With harmonic phonons (r²SCAN+rVV10, with PBEsol+U's Born charges), we obtain for Mn<sub>3</sub>CoTlO<sub>8</sub> in R-3m an ω<sub>upper</sub>/ω<sub>lower</sub> of the lowest phonon gap (r2SCAN, 1 if none) of 1.03, a vibrational zero-point energy at the r²SCAN level of 75.9 meV atom⁻¹, a vibrational entropy S<sub>vib</sub> at 298 K (r2SCAN) of 231 J/(mol K) and a constant-volume heat capacity at 298 K (r2SCAN, harmonic approximation) of 230 J/(mol K).
With r²SCAN+rVV10, harmonic, we obtain for ZrAu<sub>2</sub>K<sub>2</sub>Te<sub>4</sub> in C222 an ω<sub>upper</sub>/ω<sub>lower</sub> of the lowest phonon gap (r2SCAN, 1 if none) of 1.2, a vibrational zero-point energy at the r²SCAN level of 18.2 meV atom⁻¹ and a vibrational entropy S<sub>vib</sub> at 298 K (r2SCAN) of 439.2 J/(mol K).
With r²SCAN, harmonic, we obtain for Sr<sub>2</sub>Sc<sub>2</sub>B<sub>4</sub>O<sub>11</sub> in P-1 an ω<sub>upper</sub>/ω<sub>lower</sub> of the lowest phonon gap (r2SCAN, 1 if none) of 1.11, a vibrational zero-point energy at the r²SCAN level of 94.9 meV atom⁻¹ and a vibrational entropy S<sub>vib</sub> at 298 K (r2SCAN) of 321 J/(mol K).
Measurements on RuTe2 (Pa-3) find a standard entropy of 94.95 J/(mol K) (powder, 298.15 K, adiabatic calorimetry). Calculations on marcasite-type ruthenium ditelluride (RuTe2) with r²SCAN+rVV10, harmonic yield an ω<sub>upper</sub>/ω<sub>lower</sub> of the lowest phonon gap (r2SCAN, 1 if none) of 1, a vibrational zero-point energy at the r²SCAN level of 31.2 meV atom⁻¹ and a vibrational entropy S<sub>vib</sub> at 298 K (r2SCAN) of 97.2 J/(mol K).
Calculations on LiPtH2 in R-3m with r²SCAN, harmonic yield an ω<sub>upper</sub>/ω<sub>lower</sub> of the lowest phonon gap (r2SCAN, 1 if none) of 1.64, a vibrational zero-point energy at the r²SCAN level of 141.7 meV atom⁻¹ and a vibrational entropy S<sub>vib</sub> at 298 K (r2SCAN) of 64.0 J/(mol K).
Calculations on ScZr2NbC4 in I4/mmm with r²SCAN, harmonic yield an ω<sub>upper</sub>/ω<sub>lower</sub> of the lowest phonon gap (r2SCAN, 1 if none) of 1.02, a vibrational zero-point energy at the r²SCAN level of 71.0 meV atom⁻¹ and a vibrational entropy S<sub>vib</sub> at 298 K (r2SCAN) of 132.8 J/(mol K).
With r²SCAN+rVV10, harmonic, we obtain for ZnSiO<sub>6</sub>H<sub>6</sub> in R3 an ω<sub>upper</sub>/ω<sub>lower</sub> of the lowest phonon gap (r2SCAN, 1 if none) of 1.09, a vibrational zero-point energy at the r²SCAN level of 183.9 meV atom⁻¹ and a vibrational entropy S<sub>vib</sub> at 298 K (r2SCAN) of 154 J/(mol K).
With r²SCAN, harmonic, we obtain for ZnLi<sub>2</sub>O<sub>2</sub> in P-3m1 an ω<sub>upper</sub>/ω<sub>lower</sub> of the lowest phonon gap (r2SCAN, 1 if none) of 1, a vibrational zero-point energy at the r²SCAN level of 71.3 meV atom⁻¹ and a vibrational entropy S<sub>vib</sub> at 298 K (r2SCAN) of 83.5 J/(mol K).
Calculations on AuLu<sub>6</sub>Na<sub>5</sub>S<sub>12</sub> in C2 with r²SCAN, harmonic yield an ω<sub>upper</sub>/ω<sub>lower</sub> of the lowest phonon gap (r2SCAN, 1 if none) of 1.17, a vibrational zero-point energy at the r²SCAN level of 33.3 meV atom⁻¹ and a vibrational entropy S<sub>vib</sub> at 298 K (r2SCAN) of 792 J/(mol K).
With r²SCAN, harmonic, we obtain for BiMgK in P4/nmm (element: K) an ω<sub>upper</sub>/ω<sub>lower</sub> of the lowest phonon gap (r2SCAN, 1 if none) of 1.31, a vibrational zero-point energy at the r²SCAN level of 22.6 meV atom⁻¹, a vibrational entropy S<sub>vib</sub> at 298 K (r2SCAN) of 127.5 J/(mol K), a constant-volume heat capacity at 298 K (r2SCAN, harmonic approximation) of 72.3 J/(mol K), a centroid of the K-projected phonon DOS calculated with r2SCAN of 99 1/cm and a square root of the one-axis MSD of potassium atoms at 298 K calculated with the r²SCAN functional of 0.157 Å.
Calculations on BeB2O4 in Cc with r²SCAN, harmonic yield an ω<sub>upper</sub>/ω<sub>lower</sub> of the lowest phonon gap (r2SCAN, 1 if none) of 1, a vibrational zero-point energy at the r²SCAN level of 130.8 meV atom⁻¹ and a vibrational entropy S<sub>vib</sub> at 298 K (r2SCAN) of 44.8 J/(mol K).
Calculations on RbNa3Mg4F12 in R3 with r²SCAN, harmonic yield an ω<sub>upper</sub>/ω<sub>lower</sub> of the lowest phonon gap (r2SCAN, 1 if none) of 1, a vibrational zero-point energy at the r²SCAN level of 49.4 meV atom⁻¹ and a vibrational entropy S<sub>vib</sub> at 298 K (r2SCAN) of 492 J/(mol K).
With r²SCAN, harmonic, we obtain for ZrHfSc<sub>2</sub>N<sub>4</sub> in P4/mmm an ω<sub>upper</sub>/ω<sub>lower</sub> of the lowest phonon gap (r2SCAN, 1 if none) of 1.11, a vibrational zero-point energy at the r²SCAN level of 67.1 meV atom⁻¹, a vibrational entropy S<sub>vib</sub> at 298 K (r2SCAN) of 137.6 J/(mol K) and a constant-volume heat capacity at 298 K (r2SCAN, harmonic approximation) of 152.8 J/(mol K).
With r²SCAN+rVV10, harmonic, we obtain for vacancy-ordered double perovskite cesium zirconium iodide (Cs2ZrI6) (element: Cs) an ω<sub>upper</sub>/ω<sub>lower</sub> of the lowest phonon gap (r2SCAN, 1 if none) of 1.27, a vibrational zero-point energy at the r²SCAN level of 13.6 meV atom⁻¹, a vibrational entropy S<sub>vib</sub> at 298 K (r2SCAN) of 504.9 J/(mol K), a centroid of the Cs-projected phonon DOS calculated with r2SCAN of 42 1/cm, a Cs-sublattice mean force constant at the r2SCAN level of 15 N/m and a square root of the one-axis MSD of cesium atoms at 0 K calculated with the r²SCAN functional of 0.057 Å.
With r²SCAN+rVV10, harmonic, we obtain for BaCs<sub>2</sub>Te<sub>2</sub> in P-3m1 (element: Ba) an ω<sub>upper</sub>/ω<sub>lower</sub> of the lowest phonon gap (r2SCAN, 1 if none) of 1, a vibrational zero-point energy at the r²SCAN level of 12.4 meV atom⁻¹, a vibrational entropy S<sub>vib</sub> at 298 K (r2SCAN) of 277.5 J/(mol K), a constant-volume heat capacity at 298 K (r2SCAN, harmonic approximation) of 123.5 J/(mol K), a centroid of the Ba-projected phonon DOS calculated with r2SCAN of 67 1/cm and a r2SCAN+vdW rms vibrational amplitude of Ba per Cartesian direction at 298 K of 0.143 Å.
With r²SCAN+rVV10, harmonic, we obtain for AlLuC in Cmcm an ω<sub>upper</sub>/ω<sub>lower</sub> of the lowest phonon gap (r2SCAN, 1 if none) of 1.26, a vibrational zero-point energy at the r²SCAN level of 59.5 meV atom⁻¹, a vibrational entropy S<sub>vib</sub> at 298 K (r2SCAN) of 66.0 J/(mol K) and a constant-volume heat capacity at 298 K (r2SCAN, harmonic approximation) of 59.7 J/(mol K).